DFT results

| formula | space group | system | measured | method | remark | result |
|---|---|---|---|---|---|---|
| NaGeBr3 | R-3, no. 148 | - | - | PBEsol, harmonic | - | ω_upper/ω_lower for the first phonon band gap (PBEsol, 1 if none) 1; phonon zero-point energy (ZPE) with the PBEsol functional 18.1 meV per atom; harmonic lattice entropy at 298 K from PBEsol phonons 240.0 J/(mol K); harmonic Cv(298 K) from PBEsol 122.0 J/(mol K) |
| B2 RuAl | Pm-3m | at 6 GPa | - | DFT-PBEsol | - | αV/3 (300 K) 6.924 ppm/°C; Grüneisen parameter at 300 K 1.769; Cp at 300 K 45.22 J/(mol K); entropy at 298.15 K 48.82 J/(mol K) |
| ordered Sn0.75Si0.25O2 | Immm, no. 71 | - | - | PET-OMAD-S (machine-learned potential) | - | αV/3 (300 K) 4.897 ppm/°C; Grüneisen parameter at 300 K 1.054; Cp at 300 K 54.27 J/(mol K); entropy at 298.15 K 49.23 J/(mol K) |
| defect chalcopyrite cadmium gallium sulfide (CdGa2S4) | - | at 1.5 GPa | CdGa2S4 (I-4) at ambient pressure: heat capacity 162 J/(mol K) (300 K), standard entropy 226.1 J/(mol K) (298 K, heat capacity integration) | DFT-PBEsol | - | lowest zone-centre optic mode frequency (negative when imaginary) 82.58 1/cm; αV/3 (300 K) 7.193 ppm/°C; Grüneisen parameter at 300 K 0.592; Cp at 300 K 157.01 J/(mol K); entropy at 298.15 K 210.42 J/(mol K) |
| Ni5YH | P3m1, no. 156 | element: H | - | a learned potential, harmonic, on a structure that the potential relaxed and DFT didn't | - | MLIP ratio of the top to the bottom of the first phonon gap (1 if gapless) 3.68; zero-point vibrational energy (ZPVE) from a machine-learning interatomic potential 65.1 meV per atom; vibrational entropy at 298 K by a learned potential 198.1 J/(mol K); H-projected average phonon frequency ⟨ω⟩ (ML potential) 1397 1/cm; rms displacement of H along one axis at 298 K from a machine-learned potential 0.134 angstrom |
| Ta9O25P | I-4, no. 82 | - | - | r²SCAN, harmonic | - | upper bound over lower bound of the lowest forbidden phonon frequency range (DFT-r2SCAN, 1 if there is none) 1.03; zero-point vibrational energy (ZPVE) from the r2SCAN meta-GGA 73.4 meV per atom; vibrational entropy S_vib at 298 K (r2SCAN) 672 J/(mol K) |
| LuLiSi2O6 | C2/c, no. 15 | - | - | PBEsol, harmonic | - | ω_upper/ω_lower for the first phonon band gap (PBEsol, 1 if none) 1.03; phonon zero-point energy (ZPE) with the PBEsol functional 84.7 meV per atom; harmonic lattice entropy at 298 K from PBEsol phonons 166 J/(mol K) |
| Zn2Na3SbO6 | C2/m, no. 12 | - | - | r²SCAN, harmonic, at constant volume | - | Cv (r2SCAN, harmonic, T = 298 K) 242 J/(mol K) |
| Cd2SrAs2 | C2/m, no. 12 | - | - | PET-OMAD-S (machine-learned potential) | - | αV/3 (300 K) 14.84 ppm/°C; Grüneisen parameter at 300 K 1.401; Cp at 300 K 123.30 J/(mol K); entropy at 298.15 K 211.35 J/(mol K) |
| Na4H3F | Pm-3m, no. 221 | - | - | PET-OMAD-S (machine-learned potential) | doubtful | αV/3 (300 K) 31.04 ppm/°C; Grüneisen parameter at 300 K 1.158; Cp at 300 K 151.28 J/(mol K); entropy at 298.15 K 167.60 J/(mol K) |
| α-calcium difluoride (CaF2) | - | - | linear thermal expansion coefficient 18.9 10⁻⁶/K (fluorite), Grüneisen parameter 1.839 (fluorite, 295.5 K, pulse ultrasonic), heat capacity 68.7 J/(mol K) (300 K), standard entropy 68.87 J/(mol K) (fluorite, 298 K) | PET-OMAD-S (machine-learned potential) | - | lowest zone-centre optic mode frequency (negative when imaginary) 250.0 1/cm; αV/3 (300 K) 19.35 ppm/°C; Grüneisen parameter at 300 K 1.767; Cp at 300 K 67.83 J/(mol K); entropy at 298.15 K 69.48 J/(mol K) |
| GaLiGe | F-43m, no. 216 | - | - | DFT-PBEsol | - | lowest zone-centre optic mode frequency (negative when imaginary) 216.5 1/cm; αV/3 (300 K) 17.07 ppm/°C; Grüneisen parameter at 300 K 1.307; Cp at 300 K 69.51 J/(mol K); entropy at 298.15 K 88.17 J/(mol K) |
| α-nickel sulphide | P63/mmc, no. 194 | double counting: following, kelvin: 600 | NiS (hexagonal NiAs-type, low-temperature phase, P63/mmc): band gap 0.15 eV (single crystal, optical reflectivity); NiS (nickel arsenide structure, P63/mmc): Sommerfeld coefficient 7.12 mJ/(mol K²) (metallic phase stabilised by non-stoichiometry) | PBEsol+DMFT at 600 K, paramagnetic | - | PM-phase electronic gap within DMFT 0.0 eV; m*/m_DFT from DMFT 1.6; Sommerfeld parameter γ per f.u. in dynamical mean-field theory (DMFT) 4.4 mJ/(mol K²); maximum single-axis long-lived local moment of the paramagnetic phase from DMFT 0.2 μ_B; largest DMFT instantaneous local moment m_inst along the spin quantisation axis 1.11 μ_B |
| kotulskite (palladium monotelluride) (PdTe) | P63/mmc, no. 194 | - | heat capacity 12.23 cal/(mol K) (298 K) | DFT-PBEsol | - | lowest zone-centre optic mode frequency (negative when imaginary) 75.75 1/cm; αV/3 (300 K) 12.44 ppm/°C; linear thermal expansivity normal to the c-axis at 300 K 12.35 ppm/°C; linear thermal expansivity along c at 300 K 12.60 ppm/°C; Grüneisen parameter at 300 K 2.236; Cp at 300 K 50.64 J/(mol K) |
| In4As3N | P-43m, no. 215 | - | - | PET-OMAD-S (machine-learned potential) | - | αV/3 (300 K) 5.002 ppm/°C; Grüneisen parameter at 300 K 0.645; Cp at 300 K 184.96 J/(mol K); entropy at 298.15 K 283.76 J/(mol K) |
| CaMgO2 | R-3m, no. 166 | - | - | DFT-PBEsol | - | lowest zone-centre optic mode frequency (negative when imaginary) 209.0 1/cm; αV/3 (300 K) 12.08 ppm/°C; linear thermal expansivity normal to the c-axis at 300 K 12.39 ppm/°C; linear thermal expansivity along c at 300 K 11.46 ppm/°C; Grüneisen parameter at 300 K 1.641; Cp at 300 K 81.96 J/(mol K) |
| LaCo4B4 | P42/n | - | - | a learned potential, quasi-harmonic to first order, at constant pressure, on a structure that the potential relaxed and DFT didn't | - | molar heat capacity Cp at 300 K using a machine-learning force field 174.6 J/(mol K) |
| OsZrH6 | F-43m, no. 216 | element: H | - | a learned potential, harmonic, at constant volume, on a structure that the potential relaxed and DFT didn't | - | harmonic heat capacity at 298 K by a learned potential 87.2 J/(mol K) |
| Cs2ZrSeCl4 | P4mm | - | - | r²SCAN, harmonic, at constant volume | - | Cv (r2SCAN, harmonic, T = 298 K) 191.2 J/(mol K) |
| InMgSc2 | Fm-3m, no. 225 | - | - | PBEsol, quasi-harmonic to first order, at constant pressure, with the electrons' part, if any | - | heat capacity at constant pressure at 300 K by PBEsol 98.0 J/(mol K) |
| galena (PbS) | Fm-3m | - | linear thermal expansion coefficient 19 10⁻⁶/K (galena, 300 K), Grüneisen parameter 2 (NaCl type), heat capacity 50.2 J/(mol K) (273 K), standard entropy 91.3 J/(mol K) (cubic, 298 K) | PET-OMAD-S (machine-learned potential) | - | αV/3 (300 K) 22.49 ppm/°C; Grüneisen parameter at 300 K 2.297; Cp at 300 K 50.70 J/(mol K); entropy at 298.15 K 92.40 J/(mol K) |
| ZnAuNb | P63/mmc, no. 194 | - | - | PET-MAD, harmonic, on a structure that the potential relaxed and DFT didn't | - | MLIP ratio of the top to the bottom of the first phonon gap (1 if gapless) 1.07; zero-point vibrational energy (ZPVE) from a machine-learning interatomic potential 24.7 meV per atom; vibrational entropy at 298 K by a learned potential 116.1 J/(mol K) |
| AlSrGeH | P3m1, no. 156 | - | - | DFT-PBEsol | - | αV/3 (300 K) 13.98 ppm/°C; Grüneisen parameter at 300 K 1.190; Cp at 300 K 76.36 J/(mol K); entropy at 298.15 K 102.20 J/(mol K) |
| ordered Hg0.5Mg0.5S | R3m, no. 160 | - | - | DFT-PBEsol | - | lowest zone-centre optic mode frequency (negative when imaginary) 43.35 1/cm; αV/3 (300 K) 3.270 ppm/°C; Grüneisen parameter at 300 K 0.364; Cp at 300 K 45.52 J/(mol K); entropy at 298.15 K 68.98 J/(mol K) |